{"formula": "CuAg2GeSe4", "sg": "#82", "xc": "r2SCAN", "modulus of elasticity in shear [GPa]": 13.5, "Young's modulus [GPa]": 37.6, "lateral contraction ratio ν": 0.39, "density [g/cc]": 5.78, "bulk modulus of elasticity [GPa]": 59.1, "universal elastic anisotropy (A_U)": 1.4}
{"formula": "Mn2DySi2", "sg": "#139", "xc": "r2SCAN", "modulus of elasticity in shear [GPa]": 90.1, "Young's modulus [GPa]": 220, "lateral contraction ratio ν": 0.22, "density [g/cc]": 6.94, "bulk modulus of elasticity [GPa]": 130, "universal elastic anisotropy (A_U)": 0.46}
{"formula": "PbSe", "sg": "#8", "observed": "PbSe (Fm-3m): shear modulus 25.3 GPa (300 K, ultrasonic pulse-echo), Poisson's ratio 0.291 (isotropic average of measured elastic constants), density 8.27 g/cm³ (theoretical (fully dense) density); PbSe (cubic, Fm-3m): bulk modulus 54 GPa (from single-crystal elastic constants); PbSe (rock salt, Fm-3m): Young's modulus 65.2 GPa (ultrasonic sound velocity)", "xc": "r2SCAN+rVV10", "modulus of elasticity in shear [GPa]": 9.6, "Young's modulus [GPa]": 26.2, "lateral contraction ratio ν": 0.36, "density [g/cc]": 8.00, "bulk modulus of elasticity [GPa]": 30.4, "universal elastic anisotropy (A_U)": 9.3}
{"formula": "Bi2Sb2Se3", "sg": "#166", "xc": "r2SCAN+D4", "modulus of elasticity in shear [GPa]": 16, "Young's modulus [GPa]": 40}
{"formula": "AuCrS2", "sg": "R-3m", "xc": "r2SCAN", "modulus of elasticity in shear [GPa]": 32.4, "Young's modulus [GPa]": 86.5, "lateral contraction ratio ν": 0.34, "density [g/cc]": 6.74, "bulk modulus of elasticity [GPa]": 75.9, "universal elastic anisotropy (A_U)": 2.8}
{"formula": "MnMg2F6", "sg": "#162", "xc": "r2SCAN+U", "modulus of elasticity in shear [GPa]": 43.6, "Young's modulus [GPa]": 113, "lateral contraction ratio ν": 0.30, "density [g/cc]": 3.49, "bulk modulus of elasticity [GPa]": 93.0, "universal elastic anisotropy (A_U)": 0.40}
{"formula": "CuPt2Mg3Y3", "sg": "#189", "xc": "r2SCAN", "modulus of elasticity in shear [GPa]": 26.6, "Young's modulus [GPa]": 72.0, "lateral contraction ratio ν": 0.35, "density [g/cc]": 6.91, "bulk modulus of elasticity [GPa]": 81.3, "universal elastic anisotropy (A_U)": 0.44}
{"formula": "Al8Pd3Sr3", "sg": "#71", "xc": "r2SCAN", "modulus of elasticity in shear [GPa]": 37.5, "Young's modulus [GPa]": 89.7, "lateral contraction ratio ν": 0.20, "density [g/cc]": 4.42, "bulk modulus of elasticity [GPa]": 39.8, "universal elastic anisotropy (A_U)": 1.7}
{"formula": "NbCrBa2O6", "sg": "#194", "xc": "r2SCAN", "modulus of elasticity in shear [GPa]": 92, "Young's modulus [GPa]": 228}
{"formula": "CoRb5Se4", "sg": "#36", "xc": "r2SCAN+rVV10", "modulus of elasticity in shear [GPa]": 8, "Young's modulus [GPa]": 20}
{"formula": "SnBa2O2Se2", "sg": "#139", "xc": "r2SCAN", "modulus of elasticity in shear [GPa]": 30.5, "Young's modulus [GPa]": 77.2, "lateral contraction ratio ν": 0.27, "density [g/cc]": 6.13, "bulk modulus of elasticity [GPa]": 51.3, "universal elastic anisotropy (A_U)": 2.7}
{"formula": "AlLaO", "sg": "#129", "xc": "r2SCAN", "modulus of elasticity in shear [GPa]": 16, "Young's modulus [GPa]": 43}